When LiGaN₄H₈ (P2₁) is calculated with r²SCAN+rVV10, the constant-volume heat capacity (Cv, 50 K) is 31 J/(mol K), the constant-volume heat capacity (Cv, 100 K) is 69 J/(mol K), the constant-volume heat capacity (Cv, 200 K) is 130 J/(mol K), the constant-volume heat capacity (Cv, 298 K) is 172 J/(mol K), the constant-volume heat capacity (Cv, 600 K) is 235 J/(mol K) and the constant-volume heat capacity (Cv, 1000 K) is 273 J/(mol K).

We ran r²SCAN+rVV10 on UTlNaS₃ (P2₁/m) and found that its E_hull is 41 meV per atom, its energy of cohesion is 4.50 eV per atom, its density of states at the Fermi level is 0.33 per eV per atom, its Sommerfeld parameter γ from the bare DOS at EF is 4.62 mJ/(mol K²), its density is 6.20 g/cm³ and its formation energy E_f calculated with spin–orbit coupling (SOC) is -1.363 eV per atom.

We ran r²SCAN+rVV10 on FeS (ferrous sulfide) (Cmme) and found that its phonon contribution to the entropy (T = 50 K) is 5.4 J/(mol K), its phonon contribution to the entropy (T = 100 K) is 16.2 J/(mol K), its phonon contribution to the entropy (T = 200 K) is 38.0 J/(mol K), its phonon contribution to the entropy (T = 298 K) is 54.6 J/(mol K), its phonon contribution to the entropy (T = 600 K) is 87.4 J/(mol K) and its phonon contribution to the entropy (T = 1000 K) is 112.4 J/(mol K). Experimentally, FeS (α, iron-rich pyrrhotite) has a standard entropy of 60.3 J/(mol K).

We ran r2SCAN meta-GGA on Ga₆Ni₄Sr (P6̄m2) and found that its E_hull is 81 meV per atom, its energy of cohesion is 3.79 eV per atom, its density of states at the Fermi level is 0.34 per eV per atom, its Sommerfeld parameter γ from the bare DOS at EF is 8.7 mJ/(mol K²) and its density is 7.41 g/cm³.

When Sc₂GeS₅ (C2/m) is calculated with a learned potential, harmonic, on a structure that the potential relaxed and DFT didn't, the first phononic band gap edge ratio from a machine-learned interatomic potential (upper/lower, 1 when there is no gap) is 1, the zero-point vibrational energy (ZPVE) from a machine-learning interatomic potential is 44.4 meV per atom and the vibrational entropy at 298 K by a learned potential is 211.2 J/(mol K).

We ran PBEsol+DMFT on GaPtCoSc (F4̄3m) and found that its electronic heat capacity coefficient is 29.316 mJ/(mol K²).

When MgF2 (Pbcn) is calculated with first-order quasi-harmonic phonons in HSE06 (with r²SCAN's k-mesh correction), the HSE06 bulk modulus (Reuss average) at 300 K is 92.1 GPa, the coefficient of linear thermal expansion αL at 300 K, averaged over directions (HSE06 hybrid functional) is 12.0 ppm/°C, the mode-averaged Gruneisen parameter ⟨γ⟩ from HSE06 at T = 300 K is 1.10, the HSE06 isobaric heat capacity at 300 K is 61.8 J/(mol K), the HSE06-calculated thermal pressure slope αV·KT at 300 K is 3.39 MPa/K and the HSE06 equilibrium volume at 300 K with phonon contributions is 11.01 Å³/atom. When it is measured, the bulk modulus is 69 GPa (α-PbO2 type). When MgF2 (P42/mnm) is measured, the linear thermal expansion coefficient is 11 10⁻⁶/K (polycrystal, hot-pressed), the Grüneisen parameter is 1.02 (298 K) and the volume is 10.73 Å³/atom (diffraction). When MgF2 (tetragonal, P42/mnm) is measured, the heat capacity is 63.77 J/(mol K) (single crystal).

We ran r2SCAN meta-GGA on VFe (Pm-3m) and found that its E_hull is 55 meV per atom, its energy of cohesion is 4.72 eV per atom, its density of states at the Fermi level is 0.83 per eV per atom, its Sommerfeld parameter γ from the bare DOS at EF is 3.94 mJ/(mol K²) and its density is 7.01 g/cm³.

When Sn₁₂GaCa₃ (P4/mmm) is calculated with r2SCAN meta-GGA, the E_hull is 120 meV per atom, the energy of cohesion is 3.21 eV per atom, the density of states at the Fermi level is 0.38 per eV per atom, the Sommerfeld parameter γ from the bare DOS at EF is 14.4 mJ/(mol K²), the density is 6.36 g/cm³ and the formation energy E_f calculated with spin–orbit coupling (SOC) is -0.195 eV per atom.

We ran PBEsol+DMFT on cubic trivanadium silicide (V3Si) (-3% uniaxial strain parallel to [110]) and found that its electronic heat capacity coefficient is 15.484 mJ/(mol K²). As measured, unstrained V3Si (A15, Pm-3n) has a Sommerfeld coefficient of 55.2 mJ/(mol K²) (normal state extrapolated to 0 K, specific heat).

We ran PBEsol+DMFT on Pd₃Te₂(010) (Ibam) (d_slab = 5.5 Å) and found that its electronic heat capacity coefficient is 11.005 mJ/(mol K²).

We ran DFT (PBEsol) on cotunnite-type CaH2 (Pnma) and found that its frequency of the lowest Γ-point optical mode (negative values denote imaginary frequencies) is 126.9 cm-1, its average linear CTE at 300 K is 14.09 ppm/°C, its average Grüneisen parameter at 300 K is 1.140, its constant-pressure heat capacity at 300 K is 38.70 J/(mol K) and its entropy at 298.15 K is 35.13 J/(mol K). Measurements on it find a heat capacity of 41 J/(mol K) (298.15 K) and a standard entropy of 42 J/(mol K) (orthorhombic, 298 K).

We ran r2SCAN meta-GGA on FeTbC₂ (Amm2) and found that its E_hull is 15 meV per atom, its density of states at the Fermi level is 0.03 per eV per atom, its Sommerfeld parameter γ from the bare DOS at EF is 0.32 mJ/(mol K²), its density is 7.92 g/cm³ and its net moment of the non-4f electrons is 0.00 μB per formula unit.

We ran PBEsol+DMFT on NiCo₅ (Cmmm) (-0.8% uniaxial strain parallel to [100]) and found that its electronic heat capacity coefficient is 102.36 mJ/(mol K²).

We ran r2SCAN meta-GGA on AgMgLaGe₂ (I4̄m2) and found that its E_hull is 4 meV per atom, its energy of cohesion is 3.83 eV per atom, its density of states at the Fermi level is 0.57 per eV per atom, its Sommerfeld parameter γ from the bare DOS at EF is 6.80 mJ/(mol K²) and its density is 6.43 g/cm³.

We ran PBEsol+DMFT on GaAl₂Co₉ (Immm) and found that its electronic heat capacity coefficient is 318.2 mJ/(mol K²).

When Au₂O₇Se₂ (Pba2) is calculated with r²SCAN+rVV10, the constant-volume heat capacity (Cv, 50 K) is 48 J/(mol K), the constant-volume heat capacity (Cv, 100 K) is 98 J/(mol K), the constant-volume heat capacity (Cv, 200 K) is 165 J/(mol K), the constant-volume heat capacity (Cv, 298 K) is 206 J/(mol K), the constant-volume heat capacity (Cv, 600 K) is 252 J/(mol K) and the constant-volume heat capacity (Cv, 1000 K) is 265 J/(mol K).

When CuIr₂Rh₉ (P4/mmm) is calculated with r2SCAN meta-GGA, the E_hull is 27 meV per atom, the energy of cohesion is 5.58 eV per atom, the density of states at the Fermi level is 1.13 per eV per atom, the Sommerfeld parameter γ from the bare DOS at EF is 31.9 mJ/(mol K²), the density is 13.92 g/cm³ and the formation energy E_f calculated with spin–orbit coupling (SOC) is 0.007 eV per atom.

When NiTa₂ (I4/mmm) is calculated with PBEsol+DMFT, the electronic heat capacity coefficient is 7.404 mJ/(mol K²).

We ran r2SCAN meta-GGA on Fe₁₂Lu₂P₇ (P6̄) and found that its E_hull is 27 meV per atom, its energy of cohesion is 4.76 eV per atom, its density of states at the Fermi level is 0.52 per eV per atom, its Sommerfeld parameter γ from the bare DOS at EF is 25.8 mJ/(mol K²) and its density is 7.96 g/cm³.

When Mg2Sc6N (Fm-3m) is calculated with r2SCAN meta-GGA, the frequency of the lowest Γ-point optical mode (negative values denote imaginary frequencies) is 66.87 cm-1, the average linear CTE at 300 K is 9.489 ppm/°C, the average Grüneisen parameter at 300 K is 1.026, the constant-pressure heat capacity at 300 K is 211.23 J/(mol K) and the entropy at 298.15 K is 250.56 J/(mol K).

When ScMgRhAu (F-43m) is calculated with r2SCAN meta-GGA, the E_hull is 92 meV per atom, the energy of cohesion is 4.40 eV per atom, the density of states at the Fermi level is 0.58 per eV per atom, the Sommerfeld parameter γ from the bare DOS at EF is 5.44 mJ/(mol K²), the density is 9.04 g/cm³ and the formation energy E_f calculated with spin–orbit coupling (SOC) is -0.765 eV per atom.

When a-Al₀.₄₁B₀.₃₂Si₀.₂Zn₀.₀₇O₁.₅₆₅ is calculated with r²SCAN+rVV10 (remark: a learned potential made the glass), the S_vib at T = 300 K is 1.67 k_B per atom and the zero-point energy is 105 meV per atom.

We ran PBEsol+DMFT on AgTi₂ (I4/mmm) and found that its electronic heat capacity coefficient is 4.869 mJ/(mol K²).

We ran r2SCAN meta-GGA on Ir₃Y₅ (P4/ncc) and found that its phonon contribution to the entropy (T = 50 K) is 52.8 J/(mol K), its phonon contribution to the entropy (T = 100 K) is 140.8 J/(mol K), its phonon contribution to the entropy (T = 200 K) is 262.4 J/(mol K), its phonon contribution to the entropy (T = 298 K) is 338.4 J/(mol K), its phonon contribution to the entropy (T = 600 K) is 476.0 J/(mol K) and its phonon contribution to the entropy (T = 1000 K) is 577.6 J/(mol K).

We ran r2SCAN meta-GGA on In₃Ag₂CuMg₃ (P6̄2m) and found that its E_hull is 0.0 meV per atom, its energy of cohesion is 2.60 eV per atom, its density of states at the Fermi level is 0.29 per eV per atom, its Sommerfeld parameter γ from the bare DOS at EF is 6.12 mJ/(mol K²) and its density is 6.60 g/cm³.

We ran PBEsol+DMFT on Co₄LuY₃C₄ (I4̄2m) and found that its electronic heat capacity coefficient is 76.92 mJ/(mol K²).

When Zr₅CN₄ (I4/m) is calculated with r2SCAN meta-GGA, the E_hull is 3 meV per atom, the energy of cohesion is 7.31 eV per atom, the density of states at the Fermi level is 0.31 per eV per atom, the Sommerfeld parameter γ from the bare DOS at EF is 7.3 mJ/(mol K²) and the density is 7.10 g/cm³.

We ran r2SCAN meta-GGA on ZnRu₃Y₄ (P4/mmm) and found that its E_hull is 0.0 meV per atom, its energy of cohesion is 4.97 eV per atom, its density of states at the Fermi level is 0.51 per eV per atom, its Sommerfeld parameter γ from the bare DOS at EF is 9.52 mJ/(mol K²) and its density is 7.45 g/cm³.

We ran r²SCAN+U on ScMnSr₂O₆ (Fm3̄m) and found that its E_hull is 22 meV per atom, its density of states at the Fermi level is 0.26 per eV per atom, its Sommerfeld parameter γ from the bare DOS at EF is 6.1 mJ/(mol K²) and its density is 5.04 g/cm³.

When AgIn3As2S2 (P-4m2) is calculated with r²SCAN+rVV10, quasi-harmonic to first order, at constant pressure, with the electrons' part, if any, the heat capacity at constant pressure at 300 K (r2SCAN) is 188.0 J/(mol K).

We ran r²SCAN+U on Cs4Ni3F10 (Cmce) and found that its phonon contribution to the entropy (T = 50 K) is 76 J/(mol K), its phonon contribution to the entropy (T = 100 K) is 197 J/(mol K), its phonon contribution to the entropy (T = 200 K) is 400 J/(mol K), its phonon contribution to the entropy (T = 298 K) is 544 J/(mol K), its phonon contribution to the entropy (T = 600 K) is 824 J/(mol K) and its phonon contribution to the entropy (T = 1000 K) is 1037 J/(mol K).